Computed values

We ran DFT-r2SCAN on Fr2TlRhF6 (Fm-3m) and found that its volume is 20 Å³/atom.
We ran DFT-r2SCAN on SrHfO3 (#62) and found that its theoretical least direct gap with spin-orbit coupling is 4.67 eV. Measurements on SrHfO3 (Pnma) find a band gap of 6.1 eV (film, spectroscopic ellipsometry).
We ran DFT (LDA) on WNbSi4 (#129) and found that its energy of formation is -0.5 eV/atom.
When L12 CoPt3 is calculated with LAK, the net moment is 0.9 μB/atom. As measured, it has a saturation moment per atom of 0.61 μB.
When rutile GeO2 is calculated with r2SCAN+rVV10, the net moment is 0.0 μB/atom.
We ran r2SCAN+rVV10 and r2SCAN on ZrSe2 (R-3m) and found that its strongest Raman line is 195 cm-1, its strongest Raman line percent of area is 77, its strongest Raman line efficiency is 7800 ×10⁻⁹ per cm per sr, its total Raman efficiency is 10000 ×10⁻⁹ per cm per sr and its mean electronic permittivity is 10.03.
We ran r2SCAN+rVV10 on C3H5KN4O3S (#14) and found that its layer spacing in the crystal is 9.59 Å and its shortest contact between layers is 2.30 Å.
When Y2ZnSi3 (Imm2) is calculated with DFT-r2SCAN, the field gradient Vzz (Zn) is 0.97 ×10²¹ V/m², the field gradient's asymmetry (Zn) is 0.41, the quadrupole coupling size (Zn) is 2.85 MHz and the highest NQR line (Zn) is 0.829 MHz.
We ran DFT-r2SCAN on a neutral Al vacancy in Al2SiS (I-42d) (Al-rich) and found that its unrelaxed formation energy is 3.30 eV.
When C8H28Cu2N12O6S6 (#2) is calculated with DFT-r2SCAN, the r2SCAN gap without the coupling is 2.03 eV.
We ran r2SCAN + SOC on Ge5SeS4 (#12) (remark: The undoped crystal's own electrons and holes change the coefficient by 10 μV/K or more up to 10¹⁸ per cm³ at 300 K, up to 10¹⁹ at 600 K and up to 10¹⁹ at 900 K, and the second set's often at heavier doping and lower temperature too. Those values hang on the gap, and on giving electrons and holes the same relaxation time. r2SCAN usually makes a gap too narrow. HSE06 gives these bands a gap of 0.14 eV) and found that its undoped Seebeck coefficient (300 K) is 45 μV/K, its undoped Seebeck coefficient (600 K) is 42 μV/K and its undoped Seebeck coefficient (900 K) is 39 μV/K.
We ran r2SCAN+rVV10 on La3AgGeTe7 (P63) and found that its mean phonon frequency (Ag) is 89 cm-1, its mean phonon frequency (La) is 96 cm-1, its mean phonon frequency (Ge) is 181 cm-1 and its mean phonon frequency (Te) is 100 cm-1.
We ran DFT-r2SCAN on Nb4Ni3 (#191) and found that its bulk modulus is 206 GPa.
When La2Ni4PdAs3 (#115) is calculated with DFT-r2SCAN, the permittivity at 633 nm (ε1) is 0.82 and the permittivity at 633 nm (ε2) is 16.
We ran DFT-r2SCAN on RbCuPdSe5 (#11) and found that its mean Bader basin volume (Rb) is 28.8 Å³, its mean Bader basin volume (Cu) is 14.4 Å³, its mean Bader basin volume (Pd) is 21.5 Å³ and its mean Bader basin volume (Se) is 28.5 Å³.
When Ti4SiC3 (#221) is calculated with DFT-r2SCAN, the density is 4.546 g/cm³, the mean distance to the nearest neighbour is 2.268 Å, the lattice constant a is 4.537 Å, the mean distance from C to its 6 nearest neighbours is 2.268 Å and the mean distance from Si to its 6 nearest neighbours is 2.268 Å. Experimentally, Ti4SiC3 (P63/mmc) has a density of 4.59 g/cm³ (theoretical density from lattice parameters).